DFT results

| compound | symmetry | system | method | remark | result | lab value |
|---|---|---|---|---|---|---|
| sinoite (Si₂N₂O) | - | at 4 GPa | LDA | - | mean atomic volume 11.3 Å^3/atom | Si2N2O (Cmc21) at ambient pressure: volume = 11.76 Å³/atom (diffraction) |
| ZnB₂O₄ | No. 5 | - | r2SCAN+rVV10 | - | total magnetic moment per atom 0.00 Bohr magnetons per atom | - |
| YTcSi | No. 129 | - | r²SCAN | - | total magnetic moment per atom 0.08 Bohr magnetons per atom | - |
| AlOBr | No. 59 | - | r²SCAN | - | formation energy per atom -2.35 eV/atom | - |
| BiSbTe₃ | No. 160 | - | r2SCAN, of the electrons alone, at long wavelengths | - | birefringence 1.248; refractive index n 5.448 | - |
| CsScSe₂ | No. 166 | gap: own, wavelength: 589, thickness: 500 | r2SCAN+rVV10 | - | calculated absorption onset relative to the band gap 0.78 eV; calculated Kane energy at the minimum direct band gap 2.07 eV; polarization anisotropy of the absorption onset 0.06 eV; α(589 nm) 0.00 per μm; photovoltaic efficiency limit for an absorber thickness of 500 nm 9.0 %; n(589 nm) 2.95 | - |
| YBiCl₆ | No. 11 | - | r2SCAN+rVV10 | - | volumetric mass density 4.40 g cm⁻³; ΔE vs. competing phases 24 meV/atom; cohesive energy Ec 3.78 eV/atom | - |
| CsAt | No. 225 | - | r2SCAN+rVV10 | - | total magnetic moment per atom 0.00 Bohr magnetons per atom | - |
| Cs3Nb2Cl9 | P63/mmc | - | r2SCAN+rVV10 | the magnetic order is undecided | maximum local moment m_max 0.55 Bohr magnetons | - |
| CaPb2O3 | Immm | - | r2SCAN, of the electrons alone, at long wavelengths | - | refractive index n 2.817; birefringence 0.352 | - |
| Ta2Te | P4/nmm | - | r2SCAN+rVV10 | - | energy cost of exfoliation per unit area (ΔE_exf) 32.3 meV Å⁻² | - |
| V₂O₃ | No. 12 | - | r²SCAN | - | maximum local moment m_max 1.59 Bohr magnetons; magnetization 0.00 T; absolute DOS spin polarization at EF 0.0 %; energy by which FM order is favored over the best competing order -14 meV per magnetic atom | V2O3 (C2/c): ordered moment = 1.2 μB (for V, neutron diffraction) |
| Li₂ZnS₂ | No. 115 | - | r2SCAN+rVV10 | - | volumetric mass density 2.85 g cm⁻³; ΔE vs. competing phases 104 meV/atom; cohesive energy Ec 3.41 eV/atom | - |
| NaTaF₆ | No. 225 | - | r²SCAN | - | static k value 3.8 | - |
| InI2F | P63/mmc | - | r2SCAN+rVV10 | - | total magnetic moment per atom 0.00 Bohr magnetons per atom | - |
| PbMgF₄ | No. 36 | - | r2SCAN+rVV10 | - | mean atomic volume 13.3 Å^3/atom | - |
| Rb2CdTiO4 | I-4 | - | r²SCAN | - | total magnetic moment per atom 0.00 Bohr magnetons per atom | - |
| BaNi₂GeP | No. 62 | - | r2SCAN+rVV10 | - | total magnetic moment per atom 0.00 Bohr magnetons per atom | - |
| Li₅GeP₃ | No. 12 | - | r2SCAN+rVV10 | - | volumetric mass density 2.24 g cm⁻³; ΔE vs. competing phases -35 meV/atom; cohesive energy Ec 3.19 eV/atom | Li5GeP3 (CaF2 type, Fm-3m): density = 2.18 g/cm³ (X-ray density) |
| ZrO(SO₄) | No. 129 | - | HSE06 | - | calculated Eg 5.38 eV | - |
| K3AsSe3 | P213 | - | r2SCAN+rVV10 | - | formation energy per atom -1.07 eV/atom | - |
| Ta₂ZrC₃ | No. 139 | - | rSCAN | - | mean atomic volume 11.7 Å^3/atom | - |
| rock-salt ZrC | No. 225 | - | PBEsol | - | bulk modulus 237 GPa | bulk modulus = 214.2 GPa (NaCl type (B1), 298 K, porous sample, density 6.118 g/cm3) |
| GdBrCl | No. 186 | - | r2SCAN+rVV10 | - | volumetric mass density 5.41 g cm⁻³; ΔE vs. competing phases 4 meV/atom; cohesive energy Ec 4.56 eV/atom | - |